Simulation summary

According to PBEsol+DMFT, a (101) film of CoIn2 (about 8 Å thick, with Ni for the outermost Co) has an electronic heat capacity coefficient of 4.761 mJ/(mol K²). At the r²SCAN+U level, BaMn(AsO4)2 (C2/m) shows a phonon contribution to the entropy (T = 50 K) of 22 J/(mol K), a phonon contribution to the entropy (T = 100 K) of 67 J/(mol K), a phonon contribution to the entropy (T = 200 K) of 158 J/(mol K), a phonon contribution to the entropy (T = 298 K) of 235 J/(mol K), a phonon contribution to the entropy (T = 600 K) of 408 J/(mol K) and a phonon contribution to the entropy (T = 1000 K) of 551 J/(mol K). At the PBEsol+DMFT level, delafossite PdCoO2 (R-3m, no. 166) (+2.4% shear strain between [11-20] and [1-100]) shows an electronic heat capacity coefficient of 1.420 mJ/(mol K²). In the lab, unstrained PdCoO2 (R-3m) shows a Sommerfeld coefficient of 1.28 mJ/(mol K²). According to PBEsol+DMFT, La3RhIn4 (Im-3m, no. 229) has an electronic heat capacity coefficient of 31.072 mJ/(mol K²). According to r²SCAN, Zr6Pt7Ga16 (Fm-3m) has a ΔE_hull of 62 meV atom⁻¹, a cohesive energy (E_coh) of 4.84 eV/atom, a density of states at the Fermi energy of 0.30 per eV per atom, an unrenormalized Sommerfeld coefficient γ_0 of 20.3 mJ/(mol K²), a density ρ of 10.46 g/cc and a formation energy with SOC of -0.722 eV/atom. At the r²SCAN level, Mn3Ti3S8 (R-3m) shows a ΔE_hull of 39 meV atom⁻¹, a cohesive energy (E_coh) of 4.74 eV/atom, a density of states at the Fermi energy of 0.29 per eV per atom, an unrenormalized Sommerfeld coefficient γ_0 of 9.5 mJ/(mol K²) and a density ρ of 3.47 g/cc. According to r²SCAN+rVV10, La2YZrAs4 (P2/m) has a ΔE_hull of 23 meV atom⁻¹, a cohesive energy (E_coh) of 5.57 eV/atom, a density of states at the Fermi energy of 0.25 per eV per atom, an unrenormalized Sommerfeld coefficient γ_0 of 4.64 mJ/(mol K²) and a density ρ of 6.20 g/cc. At the PBEsol+DMFT level, LaRuCoB2 (I-4m2) shows an electronic heat capacity coefficient of 3.340 mJ/(mol K²). According to r²SCAN, quasi-harmonic to first order, at constant pressure, with the electrons' part, if any, beryllia (BeO) (F-43m, no. 216) has a C_p(300 K) from r2SCAN of 25.6 J/(mol K). When BeO (P63mc) is measured, the heat capacity is 26.26 J/(mol K). At the r²SCAN level, Au3In2Sb2 (C2/m) shows a ΔE_hull of 10 meV atom⁻¹, a cohesive energy (E_coh) of 3.05 eV/atom, a density of states at the Fermi energy of 0.37 per eV per atom, an unrenormalized Sommerfeld coefficient γ_0 of 6.09 mJ/(mol K²), a density ρ of 10.49 g/cc and a formation energy with SOC of -0.185 eV/atom. At the PBEsol+DMFT level, RuIr2 (I4/mmm, no. 139) shows an electronic heat capacity coefficient of 6.369 mJ/(mol K²). At the r²SCAN+rVV10, harmonic, at constant volume level, CuMg2InTe4 (I-42m, no. 121) (element: Cu) shows a harmonic phonon specific heat C_ph at 298 K using the r2SCAN functional of 190.4 J/(mol K). At the PBEsol+DMFT level, ZrPdSi (P-62m, no. 189) shows an electronic heat capacity coefficient of 2.220 mJ/(mol K²). At the r²SCAN+rVV10 level, NdPuSbI2 (P3m1, no. 156) (remark: 4f levels left out) shows a ΔE_hull of 3 meV atom⁻¹, a density of states at the Fermi energy of 0.50 per eV per atom, an unrenormalized Sommerfeld coefficient γ_0 of 5.90 mJ/(mol K²), a density ρ of 6.87 g/cc and a total magnetic moment μ_tot excluding 4f electrons of 5.68 μB per formula unit. At the r²SCAN level, Sr2Co2Ge2N (C2/m) shows a ΔE_hull of 18 meV atom⁻¹, a cohesive energy (E_coh) of 4.17 eV/atom, a density of states at the Fermi energy of 0.50 per eV per atom, an unrenormalized Sommerfeld coefficient γ_0 of 8.26 mJ/(mol K²) and a density ρ of 5.72 g/cc. At the r²SCAN+rVV10 level, pilsenite (Bi4Te3) (R-3m) shows a constant-volume heat capacity at 50 K of 114.8 J/(mol K), a constant-volume heat capacity at 100 K of 155.4 J/(mol K), a constant-volume heat capacity at 200 K of 169.4 J/(mol K), a constant-volume heat capacity at 298 K of 172.2 J/(mol K), a constant-volume heat capacity at 600 K of 174.3 J/(mol K) and a constant-volume heat capacity at 1000 K of 174.3 J/(mol K).